Computed values

crystal & space group & case & theory & remark & result & expt. \\
\hline
Zr4Zn2S & C2/m & - & DFT (r2SCAN) & - & interband ε$_2$ at 0.5 eV 58; interband ε$_2$ at 0.75 eV 33; interband ε$_2$ at 1 eV 26; interband ε$_2$ at 1.25 eV 25; interband ε$_2$ at 1.5 eV 24; interband ε$_2$ at 2 eV 16 & - \\
C$_3$H$_4$F$_3$NO & P2$_1$/c & - & r2SCAN+rVV10 & - & effective mass m$_n$* for electrons 5° away from the c axis 3.2 m_e; effective mass of electrons at an angle of 5° to the normal of the (100) plane 4.9 m_e & - \\
CaMn(PO$_4$)$_2$ & C2/m & - & r2SCAN+U & - & net magnetic moment μ 0.00 Bohr magnetons per atom & - \\
Li$_3$Sr$_2$HgSb$_4$ & P$\bar{4}$m2 & - & r2SCAN+rVV10 & - & cell volume per atom 25.2 Å^3/atom & - \\
Y$_3$Rh$_9$Sn$_3$As$_2$ & P$\bar{6}$2m & - & DFT (r2SCAN) & - & absorption cross section per unit volume of a small sphere in water from 400 to 700 nm 15 μm²/μm³; absorption cross section per unit volume of a small sphere in water from 700 to 1350 nm 4.5 μm²/μm³ & - \\
ZrFe2Zn20 & Fd-3m & - & DFT (r2SCAN) & - & EFG tensor eigenvalue V$_{zz}$ for Zr 0.00 ×10²¹ V/m²; EFG tensor eigenvalue V$_{zz}$ for Fe -6.66 ×10²¹ V/m²; Fe-site field-gradient asymmetry parameter 0.00 & - \\
Sr5Si2N6 & C2/c & at 600 K & DFT (r2SCAN) & - & median mean free path (MFP) of heat-conducting phonons 1.7 nm; median heat-carrier speed 1.8 km/s; τ$_{median}$ of heat-conducting phonons 1.2 ps & - \\
CoRu$_2$ & P$\bar{3}$m1 & - & DFT-PBEsol & the magnetic order is undecided & net magnetic moment μ 0.00 Bohr magnetons per atom & - \\
YZr$_4$O$_9$ & P1 & - & hybrid DFT (HSE06) & - & calculated direct band gap 1.07 eV & - \\
SiO$_2$(100) [P4$_1$2$_1$2]/orthorhombic Ba$_2$ZnSb$_2$(010) heterojunction, fit 2 & - & - & r2SCAN+rVV10 with HSE06 band edges & - & valence-band offset (SiO$_2$ minus Ba$_2$ZnSb$_2$) -5.31 eV; conduction-band offset (SiO$_2$ minus Ba$_2$ZnSb$_2$) 1.63 eV & - \\
Hf3TaAl2C2 & P3m1 & - & DFT (r2SCAN) & - & occupation n_2p per C atom 3.3; occupied C 2p band centre relative to E$_F$ -3.82 eV & - \\
V$_5$AlC$_2$ & Immm & - & DFT (r2SCAN) & - & distance between the nearest vanadium and carbon atoms 2.08 Å; distance between the nearest vanadium and aluminum atoms 2.67 Å & - \\
CaCo$_2$O$_4$ & Pnma & Li-on-Ca substitution (LiCa), at the defect's most favorable μ limit & r2SCAN with HSE06 band edges & - & defect formation energy of the -1 charge state for E$_F$ at the valence band edge 2.51 eV & - \\
Al4Mo5ReN12 & P-62m & - & DFT (r2SCAN) & - & D$_{calc}$ 7.36 g/cc; energy of cohesion 5.77 eV/atom; density of states at the Fermi level 0.103 per eV per atom & - \\
NbSbSe$_4$ & C2/m & - & hybrid DFT (HSE06) & - & calculated band-gap energy 0.00 eV & - \\
wurtzite CdS & P6$_3$mc & under 3 GPa & mBEEF & - & cell volume per atom 24.6 Å^3/atom & CdS (P63mc) at ambient pressure: volume 25.12 Å³/atom (diffraction) \\
a-Ge$_{23}$Te$_{40}$Se$_{37}$ & - & - & r2SCAN+rVV10 & a learned potential made the glass; its conductivities tend to be high & Cahill–Pohl κ$_{min}$ at 300 K 0.23 W/m-K; Cahill–Pohl κ$_{min}$ in the high-temperature limit 0.23 W/m-K; longitudinal speed of sound 2.11 km/s; shear wave speed 1.12 km/s & - \\
Al3GaSe6 & Cm & - & GLLB-SC & - & hole effective mass (harmonic mean over directions) 0.569 m_e & - \\
SrPbSO$_6$ & P312 & - & DFT (LDA) & - & lowest optical-branch frequency at the BZ center (negative for an imaginary mode) 58.85 1/cm; ε$_∞$ (isotropic average) 4.266; directionally averaged long-wavelength refractive index 2.066 & - \\
Fr$_2$BiCuCl$_6$ & Fm$\bar{3}$m & - & r2SCAN+rVV10 & - & energy spacing of the two uppermost valence bands 0.24 eV & - \\
ordered In$_{0.25}$Al$_{0.75}$P$_{0.75}$Sb$_{0.25}$ & Pmm2 & uniaxial strain ∥ [001]: +1% & DFT-PBEsol & - & strain energy 0.478 meV per atom; uniaxial tensile stress (negative in compression) 0.665 GPa & - \\
Cs$_2$Cd$_4$ZnSnSe$_8$ & C2/c & - & r2SCAN+rVV10 & - & net magnetic moment μ 0.00 Bohr magnetons per atom & - \\
Fe$_2$Ge & I4/mmm & - & DFT (r2SCAN) & - & density of states within about 0.2 eV of the Fermi energy 0.566 states/eV per atom; average v$_F$ 4.880 10⁵ m/s; electron spin polarization in an energy window around E$_F$ -49.51 %; largest single-site spin moment (m$_{max}$) 2.749 μ_B & - \\
Ba$_3$CaIr$_2$O$_9$ & P$\bar{3}$m1 & - & DFT (r2SCAN) & - & net magnetic moment μ 0.00 Bohr magnetons per atom & - \\